First-principles data

## cubic cobalt silver sulfide Co2AgS4 (Fd-3m, cubic)
r2SCAN meta-GGA results
volume: 16 Å³/atom

## tetragonal yttrium lutetium silver oxide YLuAgO2 (I4mm, tetragonal)
r2SCAN meta-GGA results
volume: 18 Å³/atom

## Pb3HgSeTe3 (Amm2)
PET-OMAD-S (machine-learned potential) results
volume: 32 Å³/atom

## cubic niobium selenide Nb3Se (Pm-3n, cubic)
r2SCAN meta-GGA results
volume: 17 Å³/atom

## Bi5Cu4S10 (C2/m)
r2SCAN meta-GGA results
volume: 22 Å³/atom
measured: volume 22.17 Å³/atom (diffraction)

## tetragonal barium iridium gallium germanide BaIr2GaGe (I4mm, tetragonal)
r2SCAN meta-GGA results
volume: 21 Å³/atom

## rhombohedral Ag3 As1 K3 Sb1 (R3m, rhombohedral), under 4.5 GPa
DFT (PBEsol) results
volume: 25 Å³/atom

## corundum-type V2O3 (R-3c, rhombohedral), (10-10) in-plane biaxial strain of -1.2%
PET-OMat-S (machine-learned potential) results
volume: 11 Å³/atom
measured: unstrained V2O3 (R-3c): volume 9.86 Å³/atom (diffraction)

## hexagonal calcium silver antimonide CaAgSb (P63mc, hexagonal)
DFT-LDA results
volume: 23 Å³/atom
measured: CaAgSb (Pnma): volume 24.75 Å³/atom (diffraction)

## monoclinic Cd6 O10 Pr2 (P21/c, monoclinic)
r2SCAN meta-GGA results
volume: 15 Å³/atom

## ScPd8Sb2 (C2/m)
r2SCAN meta-GGA results
volume: 17 Å³/atom

## L12 TaRh3 (Pm-3m, cubic)
PBE+D3 results
volume: 14 Å³/atom
measured: volume 14.38 Å³/atom (diffraction)

## Ca2Rh5Ga2Sb (P4/mbm)
r2SCAN meta-GGA results
volume: 17 Å³/atom

## tetragonal vanadium rhodium silicide V5RhSi2 (P-4m2, tetragonal)
r2SCAN meta-GGA results
volume: 13 Å³/atom

## cubic Ti-Nb compound TiNb2 (Fd-3m, cubic)
r2SCAN meta-GGA results
volume: 19 Å³/atom

## Cr2AlB2 MAB phase
HSE06 hybrid DFT results
volume: 9 Å³/atom